Calculated properties

r²SCAN gives SrOs2As2 (I4/mmm) (no spin) a volume per atom of 20.2 Å^3/atom.
Experimentally, ZrSiO4 (I41/amd) has a volume of 10.90 Å³/atom (diffraction). SevenNet-l3i5+D3(BJ) (machine-learned potential) gives zirconium silicate (Cmmm) a volume per atom of 10.5 Å^3/atom.
Experimentally, PbSe (Fm-3m) has a volume of 28.45 Å³/atom (120 K, diffraction). PET-OMAD-S (machine-learned potential) gives rock-salt lead selenide a volume per atom of 28.4 Å^3/atom.
PBE gives MoWO6 (P4mm) ((001) in-plane biaxial strain of +1%) a volume per atom of 14.6 Å^3/atom.
r2SCAN+rVV10 predicts that NiP2S6 (P2) has a volume per atom of 21.8 Å^3/atom.
r2SCAN+rVV10 gives HgLi2B2 (P6_3/mmc) a volume per atom of 12.6 Å^3/atom.
r²SCAN predicts that Au2RhMn2 (I4/mmm) has a volume per atom of 15.7 Å^3/atom.
In the lab, unstrained PdTe2 (P-3m1) shows a volume of 23.90 Å³/atom (113 K, diffraction). r²SCAN gives CdI2-type palladium ditelluride (under uniaxial strain of -3% in the [11-20] direction) a volume per atom of 24.9 Å^3/atom.
PBE predicts that SbB3N4 (P-43m) has a volume per atom of 8.5 Å^3/atom.
r²SCAN predicts that Sr5Cr4O9 (Immm) has a volume per atom of 13.9 Å^3/atom.
r2SCAN+U predicts that Ni3Si8O19 (P1) has a volume per atom of 14.4 Å^3/atom.
Experimentally, unstrained GeTe (Fm-3m) has a volume of 27.16 Å³/atom (diffraction). MACE-MPA-0 (machine-learned potential) predicts that α-germanium telluride ((0001) in-plane biaxial strain of -1%) has a volume per atom of 28.4 Å^3/atom.
r²SCAN gives Mn2H3 (P-3m1) a volume per atom of 6.8 Å^3/atom.
PBEsol predicts that D022 titanium trialuminide (under uniaxial strain of +1.6% in the [001] direction) has a volume per atom of 15.7 Å^3/atom.
r²SCAN gives TlRbCs2F6 (Fm-3m) a volume per atom of 22.2 Å^3/atom.
r²SCAN gives BiTaOF6 (P21/m) a volume per atom of 14.2 Å^3/atom.
r²SCAN gives YSiF7 (P2_1) a volume per atom of 12.3 Å^3/atom.
When unstrained Li2Se (Fm-3m) is measured, the volume is 18.05 Å³/atom (diffraction). LDA gives antifluorite Li2Se (Fm-3m) (+0.5% biaxial strain in the (001) plane) a volume per atom of 17.0 Å^3/atom.
In the lab, BiVO4 (Pbcn) shows a volume of 13.51 Å³/atom (diffraction). PBE predicts that bismuth vanadate (Cm) has a volume per atom of 20.5 Å^3/atom.
Experimentally, unstrained BN (F-43m) has a volume of 5.91 Å³/atom (diffraction). non-SCC DFTB (tight binding) predicts that wurtzite boron nitride ((10-10) in-plane biaxial strain of +1%) has a volume per atom of 6.5 Å^3/atom.
MS2 gives AlBN2 (P-4m2) a volume per atom of 8.1 Å^3/atom.
r²SCAN gives Na2PbGe2O7 (C2/c) a volume per atom of 13.0 Å^3/atom.
PBE+rVV10L predicts that hexagonal niobium diboride has a volume per atom of 9.2 Å^3/atom.
r²SCAN gives Sc2B2O5F2 (Cmmm) a volume per atom of 12.6 Å^3/atom.